We ran DFT (r2SCAN) on KFeAs2 [Cm] and found that its volume is 24.3 Å³/atom.

We ran DFT (r2SCAN) on CaNi2B2 [I4/mmm] and found that its density is 4.83 g/cm³, its cohesive energy is 5.05 eV/atom and its states at Fermi level is 0.41 per eV per atom.

When BaAlSi [P-6m2] is calculated with PW91, the density of states within about 0.2 eV of the Fermi level is 0.564 states/eV per atom and the mean Fermi velocity is 4.179 10⁵ m/s.

When SrNi3O6 [P-31m] is calculated with r2SCAN+rVV10, the volume is 11.9 Å³/atom.

We ran DFT (r2SCAN) on TlNbI6 [R-3] and found that its electronic permittivity is 10.57.

When GaAl2P3 [I-4m2] (+1.6% uniaxial deformation along [001]) is calculated with DFT (PBEsol), the hole mass (harmonic mean over directions) is 0.301 m_e, the energy relative to the unstrained cell is 1.406 meV/atom and the uniaxial stress, positive in tension is 1.441 GPa.

We ran GFN1-xTB (tight binding) on rock salt lead selenide (+3% uniaxial deformation along [001]) and found that its energy relative to the unstrained cell is 19.01 meV/atom and its uniaxial stress, positive in tension is 7.381 GPa.

We ran optB86b-vdW on AgNbO2F2 [Pc] and found that its formation energy is -2.30 eV/atom.

When rock salt scandium monoselenide [Fm-3m] is calculated with DFT (PBEsol), the density of states within about 0.2 eV of the Fermi level is 0.590 states/eV per atom, the mean Fermi velocity is 6.705 10⁵ m/s, the shear modulus (Hill average) is 44.33 GPa, the Young's modulus (Hill average) is 114.5 GPa, the elastic constant C11 is 225.0 GPa and the elastic constant C12 is 25.15 GPa.

When Li3AlS3 [C2] is calculated with r2SCAN+rVV10, the energy above competing phases is 36 meV/atom.

When TiTaSi2 [P4/mmm] (on the lattice of TiTaAl2) is calculated with DFT (r2SCAN), the mean distance to the nearest neighbour is 2.822 Å and the mean distance from the Si site to its 12 nearest neighbours is 2.848 Å.

When a neutral Co_i center in CoNi2S4 [I41/amd] (28-atom cell, chemical potentials of the pure elements) is calculated with DFT (PBEsol), the formation energy is 0.14 eV.

We ran DFT (PBEsol) on Sr6MgCd [P4/mmm] and found that its logarithmic mean energy of the phonons that couple is 8.8 meV and its product of λ and the phonons' mean square energy is 23 meV².

When Ba2PdCd [Amm2] is calculated with PBEsol with the coupling to phonons, the Sommerfeld coefficient γ is 9.99 mJ/(mol K²).

We ran DFT (LDA) on Li [Im-3m] (-0.75% biaxial strain in the (111) plane) and found that its resistivity times mean free path, ρλ (in the basal plane) is 9.326 10⁻¹⁶ Ω m², its resistivity times mean free path, ρλ (along c) is 9.386 10⁻¹⁶ Ω m², its energy relative to the unstrained cell is 0.214 meV/atom and its mean in-plane stress, positive in tension is -0.279 GPa.

We ran r2SCAN+U on Pb2MnF6 [Fmm2] and found that its density is 7.09 g/cm³ and its energy above competing phases is 27 meV/atom. In the lab, Pb2MnF6 (tetragonal, P42/nbc) shows a density of 7.19 g/cm³ (powder, X-ray density).

When KVAs [P4/nmm] is calculated with DFT (r2SCAN), the largest atomic moment is 2.50 μB, the magnetisation is 0.47 T, the size of the spin polarisation at Fermi level is 100 % and the lead of parallel spins over the best other order is 0.0 meV per magnetic atom.

We ran DFT (PBEsol) on ordered Mg0.5Cd0.5Te [P-4m2] and found that its mean electron effective mass is 0.12 m_e.

When WMoCSi [P3m1] is calculated with DFT (r2SCAN), the density of states within about 0.2 eV of the Fermi level is 0.311 states/eV per atom, the mean Fermi velocity is 4.558 10⁵ m/s, the Drude plasma energy (mean over directions) is 3.928 eV, the Drude plasma energy (in the basal plane) is 3.385 eV, the Drude plasma energy (along c) is 4.835 eV and the resistivity times mean free path, ρλ (mean over directions) is 16.25 10⁻¹⁶ Ω m².

When KEuNb2O6 [Imm2] is calculated with DFT (r2SCAN), the density is 6.09 g/cm³, the energy above competing phases is -30 meV/atom, the cohesive energy is 6.25 eV/atom and the states at Fermi level is 0.23 per eV per atom.

When HfSiC2 [P-4m2] is calculated with MS2 (remark: doubtful: it includes the strain energy of another functional's geometry), the formation energy is 0.09 eV/atom.

When cubic niobium carbide (at 1.5 GPa) is calculated with MEAM (force field), the volume is 11.8 Å³/atom. Measurements on NbC (Fm-3m) at ambient pressure find a volume of 11.16 Å³/atom (diffraction).

When Pt2CuZn [P4/mmm] is calculated with DFT (r2SCAN), the shear modulus is 66 GPa and the Young's modulus is 178 GPa.

When Pb5Fe2O7Cl2 [I4/mmm] is calculated with r2SCAN+U+rVV10, the net magnetic moment is 0.00 μB/atom.